Computed values

Crystal, Symmetry, Case, Method, Remark, Average volume per atom [Å³/atom], measured
Sc4ZrCd5, P4/mmm, -, MACE-MPA-0 (machine-learned potential), -, 22.2, -
MnPtGa2, "P4/mmm, #123", -, MS2, not the ground state, 13.9, -
Ba2AgAuAs2, "P-6m2, #187", -, r2SCAN+rVV10, -, 27.1, -
MgAu7Al2, I4/mmm, -, DFT (PBEsol), -, 17.6, -
SiC, "P42/mnm, #136", +1.6% (001) biaxial strain, EDIP (force field), -, 11.5, unstrained SiC (R3m): volume 10.33 Å³/atom (diffraction)
NbAuSe2, "P63/mmc, #194", -, DFT (PBEsol), -, 20.5, -
Cs4AuH3, Fmmm, -, DFT (PBEsol), -, 34.8, -
Zn2SbNi3O8, "R-3m, #166", -, DFT (PBEsol), not the ground state, 10.6, -
Mn2CoSn, F-43m, +1% biaxial strain in the (111) plane, DFT (r2SCAN), -, 15.1, -
W2STe3, "Cm, #8", -, vdW-DF2, -, 27.0, -
Sr3BeN2O, P4/mmm, -, MACE-MPA-0 (machine-learned potential), -, 17.3, -
Cs2OsH7, "C2/c, #15", -, DFT (r2SCAN), -, 17.4, -
SiCl4, "I-43m, #217", external pressure of 1 GPa, SevenNet-l3i5+D3(BJ) (machine-learned potential), -, 29.2, -
TaNbAs2, Imm2, +1.2% biaxial strain in the (001) plane, DFT (PBEsol), -, 17.3, -
LiZr3, "P63/mmc, #194", -, DFT (PBEsol), -, 20.5, -
Ga5NP4, "R3m, #160", -, PET-OMAD-S+D3(BJ) (machine-learned potential), -, 17.8, -
C6H12N2O7P2, "P-1, #2", -, r2SCAN+rVV10, -, 9.0, "volume 9.36 Å³/atom (293 K, diffraction)"
Cr2FeCoAl8, I4/mmm, -, PET-OMat-S (machine-learned potential), not the ground state, 13.6, -
MgTi2, "I4/mmm, #139", -, DFT (r2SCAN), -, 18.8, -
Li5AgHg3Sb4, "P-42m, #111", -, r2SCAN+rVV10, -, 22.1, -
PtGe4, "P3121, #152", -, BEEF-vdW, -, 19.1, -
AlLaNi2As2, "P-3m1, #164", -, DFT (LDA), -, 16.0, -
Nb4Ir5Al, "P4/mmm, #123", -, DFT (r2SCAN), -, 15.4, -
FePt12Sn3, "P4/mmm, #123", -, DFT (r2SCAN), -, 15.9, -